| Compound | Space group | Case | Functional | Remark | Result | experiment |
|---|---|---|---|---|---|---|
| Sc-Zr-Ir-Al compound Sc2Zr4Ir3Al | P4/mbm | - | DFT (r2SCAN) | - | volumetric mass density 8.79 g/cm^3; formation energy ΔEcp relative to the most competing phases 150 meV per atom; cohesive energy (E_coh) 6.26 eV per atom; electronic DOS g(EF) 0.65 per eV per atom | - |
| CsNbN2 (cesium niobium nitride) | I-42d | - | DFT (r2SCAN) | - | ΔEf -1.01 eV per atom | - |
| CrNbVO6 | P42nm | transition: Curie | r2SCAN fit to orders | - | spin-wave bandwidth (total-energy mapping method) 139 meV; magnon stiffness by total-energy mapping analysis 88 meV Å² | - |
| Ni3Pd4H2 (nickel palladium hydride) | I-4m2 | - | DFT (r2SCAN) | - | net magnetization 0.07 μB/atom | - |
| rock-salt SrS | Fm-3m | - | B3LYP | - | theoretical Eg 4.26 eV | band gap = 4.1 eV (298 K) |
| Cs2GeSbAs | Pbam | - | r2SCAN+rVV10 | - | theoretical Eg 0.75 eV | - |
| Sr-Mg-Al compound SrMg2Al2 | Cm | - | PET-OMat-S (machine-learned potential) | - | volume per atom 26.0 A^3/atom | - |
| K2RuSbO6 | R-3 | - | DFT (r2SCAN) | - | volume per atom 15.0 A^3/atom | - |
| BaSnP2S6 | P2_1 | - | r2SCAN+rVV10 | - | volumetric mass density 3.46 g/cm^3; cohesive energy (E_coh) 4.03 eV per atom | - |
| sodium hexafluoroplumbate | P-31m | - | DFT (r2SCAN) | - | volumetric mass density 4.77 g/cm^3; formation energy ΔEcp relative to the most competing phases -37 meV per atom; cohesive energy (E_coh) 3.71 eV per atom | - |
| K3Rh6Ge2Sb4 | I4/mmm | - | r2SCAN+rVV10 | - | volumetric mass density 6.47 g/cm^3; cohesive energy (E_coh) 4.33 eV per atom; electronic DOS g(EF) 0.26 per eV per atom | - |
| aragonite-type lead carbonate | - | - | DFT (r2SCAN) | without LO-TO splitting | highest phonon wavenumber at q = 0 (without LO–TO splitting) 1493 cm-1 | highest zone-centre phonon = 1477 cm⁻¹ (298 K, Raman spectroscopy) |
| ordered Sn0.25Si0.75O2 | Immm | - | DFT (PBEsol) | doubtful: the cell and its end members may not have kept one structure | excess enthalpy over a mechanical mixture of P42/mnm SnO2 and P42/mnm SiO2 120 meV per atom | - |
| CrMn2GaB4 (chromium manganese gallium boride) | Pmmm | - | DFT (PBEsol) | - | largest site-resolved magnetic moment 1.10 μB; saturation magnetization 0.00 T; modulus of the electron spin polarization P(EF) 0.0 %; energy change from FM to the most stable non-FM ordering -35 meV per magnetic atom | - |
| Cs2CoO3 (cesium cobalt oxide) | C2/m | - | DFT (r2SCAN) | - | volumetric mass density 4.67 g/cm^3; formation energy ΔEcp relative to the most competing phases 21 meV per atom; cohesive energy (E_coh) 3.88 eV per atom | - |
| BaOs2P2 (barium osmium phosphide) | I4/mmm | - | DFT (PBE) | - | compression modulus 96 GPa | - |
| ordered K1.5Na0.5NiSe2 | Pmm2 | - | r2SCAN+rVV10 | - | static dielectric constant ε0 11.2 | - |
| VWN2 (vanadium tungsten nitride) | Imm2 | - | PET-OMat-S (machine-learned potential) | - | modulus of rigidity (Hill average) 210.3 GPa; VRH Young's modulus 529.0 GPa; ν (Hill average) 0.258; longitudinal acoustic velocity (polycrystalline average) 7.495 km s⁻¹; S-wave velocity of the polycrystalline material 4.280 km s⁻¹; θD from elastic constants 668.5 K | - |
| wurtzite ZnO | P63mc | at 7.5 GPa | DFT (PBE) | - | theoretical Eg 0.96 eV | ZnO (P63mc) at ambient pressure: band gap = 3.25 eV (direct) |
| Ca2SbO3(OH)3 | P6_3cm | - | DFT (r2SCAN) | - | hydrostatic piezoelectric charge coefficient 17.5 pC/N; minimum principal converse piezoelectric coefficient d with the field along the polar axis 1.0 pC/N; maximum shear piezoelectric coefficient 10.2 pC/N; maximum thickness-shear electromechanical coupling coefficient k² 13.2 % | - |
| LiRa2(BO3)F2 | P-42_1m | - | DFT (r2SCAN) | - | volumetric mass density 6.81 g/cm^3; formation energy ΔEcp relative to the most competing phases 44 meV per atom; cohesive energy (E_coh) 5.49 eV per atom | - |
| TaBN | Cmcm | - | DFT (r2SCAN) | - | volumetric mass density 12.44 g/cm^3; formation energy ΔEcp relative to the most competing phases 614 meV per atom; cohesive energy (E_coh) 6.91 eV per atom; electronic DOS g(EF) 0.22 per eV per atom | - |
| Zr-Pt-Cd compound Zr4PtCd | P4/mmm | - | DFT (PBEsol) | - | volume per atom 20.6 A^3/atom | - |
| GaNbN2 (gallium niobium nitride) | R3m | - | HSE06+D3 | - | theoretical Eg 0.77 eV | - |
| MnNiSbSe | P3m1 | - | r2SCAN+rVV10 | - | volume per atom 18.2 A^3/atom | - |
| RhGa3 | Pm-3m | on the lattice of RhAl3 | DFT (PBEsol) | - | DOS within ~0.2 eV of EF 0.528 states/eV per atom | - |
| pyrite-type osmium ditelluride | - | - | PET-OMAD-S (machine-learned potential) | - | compression modulus 132 GPa | - |
| Ru-Rh-Pt compound Ru2RhPt | P4mm | - | DFT (PBE) | - | theoretical Eg 0.00 eV | - |
| CdZnGeS4 | I-4 | - | phonons at Γ and the response to a field (r2SCAN) | - | zero-frequency dielectric constant ε(0) given to AMSET 9.0; effective energy of the polar optical phonons 31 meV | - |
| Fe-Zn compound FeZn3 | Pm-3m | u: 6.4, j: 0.41, double counting: fixed, kelvin: 600 | PBEsol+DMFT at 600 K with U = 6.4 eV, J = 0.41 eV and a fixed double counting, paramagnetic | - | PM-state E_gap (DMFT) 0.0 eV; DMFT mass enhancement 1.9; DMFT electronic specific heat coefficient per formula unit 13.9 mJ/(mol K²); largest long-lived local moment of the paramagnet along a single axis from dynamical mean-field theory 0.7 μB; largest instantaneous local magnetic moment along one axis from DMFT 1.66 μB | - |
| Mn9O8Br2 | P-4m2 | - | r2SCAN+U | - | volumetric mass density 4.40 g/cm^3; formation energy ΔEcp relative to the most competing phases 45 meV per atom | - |
| Ca2MgPN | Ima2 | - | hybrid DFT (HSE06) | - | theoretical Eg 2.08 eV | - |